DFT results

Formula; Space group; System; experiment; Functional; Calculated band gap [eV]
NiAs-type TiS; -; +3% shear strain between [11-20] and [1-100]; -; PBEsol+DMFT; 0.00
Bi2In2Sb2Se9; C2/m; -; -; Hartree-Fock; 5.19
Sc2HfRu3; P-3m1, #164; -; -; DFT (r2SCAN); 0.00
Cs2Cd(SeO3)2; R-3m, #166; -; -; hybrid DFT (HSE06); 5.32
Mg2MnSbO6; P1, #1; -; -; hybrid DFT (HSE06); 2.93
Mn2Co4AlGe; R-3m, #166; -; -; PBEsol+DMFT; 0.00
Rb4InSbBr12; P4/mmm, #123; -; -; r2SCAN+rVV10; 0.37
SnSO; P21212; on the lattice of PbSO; -; r2SCAN+rVV10; 0.00
Mo3Co3Al2; R32, #155; -; -; DFT-LDA; 0.00
fluorite TbO2; Fm-3m; 4f electrons in the valence; optical gap 2.0 eV (for charge transfer from O 2p to Tb 4f, at an unstated temperature, by diffuse reflectance); DFT-LDA; 0.73
K2NaYBr6; P21/c, #14; -; -; hybrid DFT (HSE06); 5.77
Ca2ZrSnP2N2; P2/m; -; -; hybrid DFT (HSE06); 0.00
CsMgVBr6; C2, #5; -; -; r2SCAN+U+rVV10; 1.40
tetragonal HfO2; -; -; HfO2 (phase not stated): band gap 5.6 eV; G0W0 with spin-orbit coupling; 6.77
KBaTaS4; P21/m, #11; -; -; hybrid DFT (HSE06); 3.47
Ge3As4; P-43m, #215; -; -; DFT (r2SCAN); 0.40
Cs2SbOF5; I4mm; -; -; GW (G0W0 from HSE06); 7.21
Ca2ZrO4; C2/m, #12; -; -; DD-RSH-CAM with spin-orbit coupling; 6.37
LaCe2CuN4; Cmcm, #63; -; -; hybrid DFT (HSE06); 1.84
Ru0.35Mo0.65S2; R3m, #160; random solid solution; -; hybrid DFT (HSE06); 0.59
La3CoGa3Ge2; P-62m; (10-10) surface, 12.4 Å film; -; PBEsol+DMFT; 0.00
La3GaSe2; Immm; -; -; hybrid DFT (HSE06); 0.00
ordered Hg0.5Cd0.5Te0.5S0.5; Pmc21, #26; -; -; r2SCAN+rVV10; 0.19
NiNb2O6; P42/mnm, #136; -; NiNb2O6 (columbite-type orthorhombic, Pbcn): band gap 2.2 eV; r2SCAN+U; 2.63